Calculations on a neutral Ag vacancy in Au9Ag2Sn [P4/mmm] (24-atom cell) with HSE yield an average DOS within approximately ±0.4 eV of the Fermi level of 0.288 states/eV per atom.

Calculations on In5AlN6 [R3] with PBE0 yield an atomic volume of 14.5 Å^3/atom.

With HSE06 with spin–orbit coupling, we obtain for p-type conduction in Cu2CdGeTe4 [I-42m] a Seebeck coefficient (1e+18 cm⁻³ doping, 600 K) of 433 uV/K, a Seebeck coefficient (1e+19 cm⁻³ doping, 600 K) of 326 uV/K, a Seebeck coefficient (1e+20 cm⁻³ doping, 600 K) of 151 uV/K and a Seebeck coefficient (1e+21 cm⁻³ doping, 600 K) of 55 uV/K.

With r2SCAN with spin–orbit coupling, we obtain for negative charge carriers (e⁻) in Sr4SbAsO [I4mm] a maximum power factor divided by relaxation time at 900 K with a Seebeck coefficient magnitude of at least 100 μV/K of 13 ×10¹⁰ W/(m K² s).

In the lab, GaAl2N3 (alloy, P63mc) shows a band gap of 4.87 eV (film, optical transmittance and reflectance). With DD-r2SCANH with spin-orbit coupling, we obtain for gallium aluminum nitride (GaAl2N3) [Cm] a calculated bandgap energy of 5.52 eV.

Calculations on ordered Sn0.5Ge0.5 [I212121] with LDA yield a calculated bandgap energy of 0.00 eV.

Calculations on p-type conduction in LiBaB3S6 [Cc] with HSE06 with spin–orbit coupling yield a Seebeck coefficient (1e+18 cm⁻³ doping, 900 K) of 758 uV/K, a Seebeck coefficient (1e+19 cm⁻³ doping, 900 K) of 559 uV/K, a Seebeck coefficient (1e+20 cm⁻³ doping, 900 K) of 361 uV/K and a Seebeck coefficient (1e+21 cm⁻³ doping, 900 K) of 163 uV/K.

With MACE-MPA-0 (machine-learned potential), we obtain for LaSc3S4 [Pm-3m] (+0.75% biaxial strain in the (001) plane) an atomic volume of 20.5 Å^3/atom.

With HSE, we obtain for a B antisite on the S site (B_S) in CaB4S7 [Pmn21] (site 4b, x/a = 0.24, y/b = 0.84, z/c = 0.51) (remark: further charges may be stable) an E(3+/2+) - E_VBM of 0.05 eV, an E_CBM - E(3+/2+) of 3.73 eV, an E(2+/+) - E_VBM of 0.29 eV, an E_CBM - E(2+/+) of 3.48 eV, an E(+/-) - E_VBM of 1.12 eV and an E_CBM - E(+/-) of 2.66 eV.

With r²SCAN, we obtain for Li2BaSbH [Cmcm] an effective mass of holes in the c direction of 0.18 m₀, a hole effective mass along the a axis of 0.29 m₀ and a hole effective mass along the b axis of 2.6 m₀.

Calculations on melt-quenched amorphous Fe57Si17B14Ni12 with r²SCAN (remark: a learned potential made the glass) yield a density d of 6.95 g/cm3.

With r2SCAN with spin–orbit coupling, we obtain for Cu2ZnGeSe2S2 [Fmm2] (remark: The undoped crystal's own electrons and holes change the coefficient by 10 μV/K or more up to 10¹⁸ per cm³ at 600 K and up to 10¹⁹ at 900 K, and the second set's often at heavier doping and lower temperature too. Those values, of which some even have their sign reversed, hang on the gap, and on giving electrons and holes the same relaxation time. r2SCAN usually makes a gap too narrow. HSE06 gives these bands a gap of 1.13 eV) an undoped conductivity σ along lattice vector a divided by scattering time τ at room temperature of 0.00077 ×10¹⁸ per Ω m s, an undoped conductivity σ along lattice vector a divided by scattering time τ at 600 K of 0.096 ×10¹⁸ per Ω m s, an undoped conductivity σ along lattice vector a divided by scattering time τ at 900 K of 0.68 ×10¹⁸ per Ω m s, an intrinsic σ/τ along b at room temperature of 0.00050 ×10¹⁸ per Ω m s, an intrinsic σ/τ along b at 600 K of 0.076 ×10¹⁸ per Ω m s and an intrinsic σ/τ along b at 900 K of 0.58 ×10¹⁸ per Ω m s.

With r2SCAN with spin–orbit coupling, we obtain for bismuth indium sulfide (BiIn2S4) [Imma] (remark: The undoped crystal's own electrons and holes change the coefficient by 10 μV/K or more up to 10²¹ per cm³ at 300 K, up to 10²¹ at 600 K and up to 10²¹ at 900 K, and the second set's often at heavier doping and lower temperature too. Those values, of which some even have their sign reversed, hang on the overlap, and on giving electrons and holes the same relaxation time. r2SCAN can close a real gap. HSE06 gives these bands no gap) an undoped conductivity σ along lattice vector a divided by scattering time τ at room temperature of 140 ×10¹⁸ per Ω m s, an undoped conductivity σ along lattice vector a divided by scattering time τ at 600 K of 140 ×10¹⁸ per Ω m s, an undoped conductivity σ along lattice vector a divided by scattering time τ at 900 K of 140 ×10¹⁸ per Ω m s, an intrinsic σ/τ along b at room temperature of 240 ×10¹⁸ per Ω m s, an intrinsic σ/τ along b at 600 K of 240 ×10¹⁸ per Ω m s and an intrinsic σ/τ along b at 900 K of 240 ×10¹⁸ per Ω m s.

With r²SCAN, we obtain for the Sc-Pd-Al compound Sc3Pd2Al [P4/mmm] a Vzz at the Pd nucleus of -0.85 ×10²¹ V/m², a Pd-site field-gradient asymmetry parameter of 0.00, a Pd quadrupolar coupling constant CQ (absolute value) of 13.5 MHz, a Pd NQR frequency ν_NQR (highest line) of 4.06 MHz, a Vzz at the Al nucleus of -0.73 ×10²¹ V/m² and an Al-site field-gradient asymmetry parameter of 0.00.

Calculations on LaRu2P2 [I4/mmm] with r²SCAN yield a bare intraband plasma frequency ħω_p of 4.37 eV, a smallest eigenvalue of the unscreened plasma frequency tensor of 3.91 eV, an energy of the lowest-lying plasmon of 17.22 eV, a solar absorptance at zero transmittance of 51 %, a luminous transmittance of a 10 nm thick film of 30 % and a bandwidth of hyperbolic dispersion of 0.00 eV.

With DD-RSH-CAM, we obtain for a native N interstitial (N_i) in alpha-SrCN2 [Pnma] an E(+/0) - E_VBM of 3.03 eV, an E_CBM - E(+/0) of 3.37 eV, an E(0/-) - E_VBM of 3.93 eV, an E_CBM - E(0/-) of 2.47 eV, an E(-/2-) - E_VBM of 4.93 eV and an E_CBM - E(-/2-) of 1.46 eV.

Calculations on Fe2Rh6Ir [C2/m] with r²SCAN yield a C46 of -3.1 GPa.

Calculations on the Sc-Mn-Fe compound ScMnFe [Imma] with r²SCAN yield a largest spin magnetic moment in an atom-centered sphere of 3.19 μB and a min E(other magnetic orders) − min E(altermagnetic orders) of -62 meV per magnetic atom.

Calculations on the Nb-Cr-Mn compound Nb2CrMn [Fm-3m] with r²SCAN yield a d ln M/d ln V of 5.61 and a bulk modulus of 202 GPa.

Calculations on W2MoSe4S2 [P3m1] with r2SCAN with spin–orbit coupling (remark: The undoped crystal's own electrons and holes change the coefficient by 10 μV/K or more up to 10¹⁸ per cm³ at 600 K and up to 10¹⁹ at 900 K, and the second set's often at heavier doping and lower temperature too. Those values, of which some even have their sign reversed, hang on the gap, and on giving electrons and holes the same relaxation time. r2SCAN usually makes a gap too narrow. HSE06 gives these bands a gap of 0.84 eV) yield an intrinsic conductivity per unit relaxation time (σ/τ) at room temperature of 1.3e-05 ×10¹⁸ per Ω m s, an intrinsic conductivity per unit relaxation time (σ/τ) at T = 600 K of 0.013 ×10¹⁸ per Ω m s and an intrinsic conductivity per unit relaxation time (σ/τ) at T = 900 K of 0.15 ×10¹⁸ per Ω m s.

Calculations on C4H6N7NaO2 [P21/c] with r2SCAN+rVV10 yield a valence-band separation Ev1 − Ev2 of 0.00 eV.

With r²SCAN, we obtain for the Mg-Pd-Ag compound Mg2Pd3Ag3 [Pmmm] a Vzz at the Mg nucleus of 0.41 ×10²¹ V/m², a Mg-site field-gradient asymmetry parameter of 0.70, a Mg quadrupolar coupling constant CQ (absolute value) of 1.96 MHz and a Mg NQR frequency ν_NQR (highest line) of 0.546 MHz.

Calculations on AgSbS [Pnma] with r2SCAN+rVV10 yield a ρ_calc of 5.45 g/cm3, a decomposition energy (negative if stable) of 72 meV/atom and an atomization energy per atom of 3.12 eV atom⁻¹.

With PET-OMAD-S (machine-learned potential), we obtain for cesium silver cadmium sulfide (CsAgCdS2) [P2/c] a formation energy from the elements of -0.70 eV atom⁻¹.